{"formula": "NbC", "sg": "P-6m2", "experiment": "NbC (Fm-3m): volume 11.16 Å³/atom (diffraction)", "xc": "GGA-PBEsol", "atomic volume [Å³ per atom]": 11}
{"formula": "CrAgP2S6", "sg": "P2/c", "experiment": "volume 20.25 Å³/atom (293 K, diffraction)", "xc": "r²SCAN+rVV10", "atomic volume [Å³ per atom]": 20}
{"formula": "PdBrF", "sg": "R-3m", "xc": "r²SCAN+rVV10", "atomic volume [Å³ per atom]": 21}
{"formula": "RuOClF", "sg": "Imm2", "xc": "r²SCAN+rVV10", "atomic volume [Å³ per atom]": 15}